We ran DFT (r2SCAN) on Cu2MnTe2 [F-43m] and found that its volume is 22 Å³/atom. We ran DFT (r2SCAN) on the barium strontium lead oxide BaSrPbO₄ [#63] and found that its volume is 17 Å³/atom. When Cd2HgSe3 [P3m1] is calculated with DFT (LDA), the volume is 27 Å³/atom. We ran BEEF-vdW on intermetallic V₂TaSn [#63] and found that its volume is 17 Å³/atom. When the titanium chromium aluminum carbide TiCr₂AlC₂ [#194] is calculated with DFT (r2SCAN), the volume is 11 Å³/atom. We ran r2SCAN+rVV10 on LaSbS₂F₂ [#31] and found that its volume is 19 Å³/atom. We ran PET-OMat-S+D3(BJ) (machine-learned potential) on ZnGaAlSeS2Te [P1] and found that its volume is 24 Å³/atom. When perovskite YScO₃ is calculated with PBE0, the volume is 12 Å³/atom. We ran r2SCAN+rVV10 on CrSeBr [#59] and found that its volume is 24 Å³/atom. We ran DFT (r2SCAN) on the calcium rhodium gallium silicide CaRh₂GaSi [#107] and found that its volume is 17 Å³/atom. We ran DFT (r2SCAN) on the tantalum vanadium indium carbide Ta₂V₄In₃C₃ [#15] and found that its volume is 14 Å³/atom. When Zn2Sn2Ge2P2BiAs [P1] (1 + 1 superlattice) is calculated with DFT-PBEsol, the volume is 23 Å³/atom. We ran rVV10 on the tantalum selenide Ta₂Se [#129] and found that its volume is 20 Å³/atom. Experiment gives Ta2Se (P4/nmm) a volume of 18.67 Å³/atom (diffraction). When Ga4Al3P2As5 [Imm2] (at 2 GPa) is calculated with DFT-PBEsol, the volume is 21 Å³/atom. We ran rVV10 on the beryllium sulfide BeS [#166] and found that its volume is 16 Å³/atom. We ran AM05 on fcc Pd (+0.8% biaxial strain parallel to (110)) and found that its volume is 15 Å³/atom. Measurements on unstrained Pd (Fm-3m) find a volume of 14.71 Å³/atom (diffraction). We ran DFT (r2SCAN) on ZnGaPS [#160] and found that its volume is 20 Å³/atom. We ran r2SCAN+rVV10 on Hg₈Cd₇IrTe₈Se₈ [#1] and found that its volume is 31 Å³/atom. When K₂BeGeTe₄ [#82] is calculated with DFT-PBEsol, the volume is 33 Å³/atom. We ran DFT (r2SCAN) on intermetallic Pt₂Au₂Be [#194] and found that its volume is 15 Å³/atom. When intermetallic BaPd₄Ga₈ [#139] is calculated with DFT (r2SCAN), the volume is 17 Å³/atom. We ran DFT (r2SCAN) on the calcium gallium silicide Ca₄Ga₃Si [#25] and found that its volume is 26 Å³/atom. We ran WC on CsKSeS [#156] and found that its volume is 36 Å³/atom. We ran r2SCAN+D3(BJ) on C22H18O2 [P-1] (at 2 GPa) and found that its volume is 8 Å³/atom. In the lab, C22H18O2 (P-1) at ambient pressure shows a volume of 9.35 Å³/atom (100 K, diffraction). We ran optB88-vdW on tetragonal TlSe and found that its volume is 29 Å³/atom. As measured, TlSe (I4/mcm) has a volume of 28.02 Å³/atom (diffraction). When Cd₅HgS₃TeSe₂ [#8] is calculated with DFT (r2SCAN), the volume is 28 Å³/atom. We ran r2SCAN+U on the cesium uranium plutonium oxide CsUPuO₆ [#74] and found that its volume is 19 Å³/atom. We ran DFT (r2SCAN) on intermetallic HfPtCu [#63] and found that its volume is 16 Å³/atom. When Ti3Cu4Ge2 [P-62m] is calculated with r2SCAN+SOC, the volume is 14 Å³/atom. When EuAgSF [#129] is calculated with hybrid DFT (HSE06), the volume is 19 Å³/atom. We ran hybrid DFT (HSE06) on BaZnAsF [#129] and found that its volume is 22 Å³/atom. When intermetallic Au₃Cu₇ [#12] (under uniaxial strain of +1.2% in the [100] direction) is calculated with DFT (r2SCAN), the volume is 13 Å³/atom.